1. rhombohedral VTaF$_7$ (space group R3, No. 146): r2SCAN+U theoretical band gap 1.90 eV
2. tetragonal PtSr$_2$N$_2$ (space group I4/mmm, No. 139): r²SCAN magnetic moment 0.00 μB per atom
3. rhombohedral NaNCO (space group R3m, No. 160), at 2.5 GPa: r²SCAN lattice constant a 3.436 Å, lattice constant c 15.03 Å, density 2.108 g/cm³, mean distance to the nearest neighbour 1.490 Å, shortest distance from C to its first shell of neighbours 1.182 Å, longest distance from C to its first shell of neighbours 1.224 Å; vs expt.: NaNCO (F5_1 type, R3m) at ambient pressure: density = 1.937 g/cm³; NaNCO (R3m) at ambient pressure: a = 3.576, c = 15.1 Å
4. orthorhombic IrLiSi (space group Pnma, No. 62): r²SCAN formation energy -0.71 eV per atom
5. rhombohedral PtPdTe$_2$ (space group R3m, No. 160): r²SCAN spin polarisation of the current, negative for the minority spin 0.0 %, lowest plasma frequency of any direction 5.14 eV, highest plasma frequency of any direction 6.83 eV, resistivity times mean free path 11.0 10⁻¹⁶ Ω m², resistivity times mean free path, along the best axis 9.5 10⁻¹⁶ Ω m², resistivity times mean free path, along the worst axis 15.8 10⁻¹⁶ Ω m²
6. cubic PtLiSb (space group F-43m, No. 216): r2SCAN+rVV10, for the best-conducting or the mean polarisation (remark: above a zero of ε1 at 2.98 eV that is too damped to count) energy of the lowest plasmon for the best-conducting or the mean polarisation 15.41 eV
7. trigonal Zn$_2$BeY$_2$Si (space group P3m1, No. 156): r²SCAN magnetic moment 0.00 μB per atom
8. rhombohedral Ga$_2$TeSe (space group R3m, No. 160): rVV10 theoretical band gap 0.25 eV; vs expt.: GaTe0.5Se0.5 (alloy, monoclinic, C2/m): band gap = 1.8 eV (nanostructure, photoluminescence)
9. hexagonal Au$_2$La (space group P6/mmm, No. 191): GGA-PBE density 11.96 g/cm³, energy above competing phases -62 meV/atom, cohesive energy 4.26 eV/atom, states at Fermi level 0.80 per eV per atom
10. zincblende CdS: LDA (VWN) theoretical smallest direct gap 0.873 eV; vs expt.: band gap = 2.5 eV (cubic, direct)
11. orthorhombic WNbKO$_6$ (space group Pmn2$_1$, No. 31): PBEsol, harmonic lowest optical phonon at Γ (negative if imaginary) by PBEsol 76 cm⁻¹, highest phonon at Γ without the LO shift by PBEsol 973 cm⁻¹, lowest phonon among the waves that double the cell (negative if imaginary) by PBEsol 47 cm⁻¹, most imaginary phonon (negative, or 0 if there is none) by PBEsol 0 cm⁻¹, top of the phonon spectrum by PBEsol 976 cm⁻¹, mean phonon frequency by PBEsol 352 cm⁻¹
12. trigonal Al$_3$NiCu (space group P3m1, No. 156): PET-OMat-S (machine-learned potential) lowest optical phonon at the zone centre (negative if imaginary) 159.7 cm⁻¹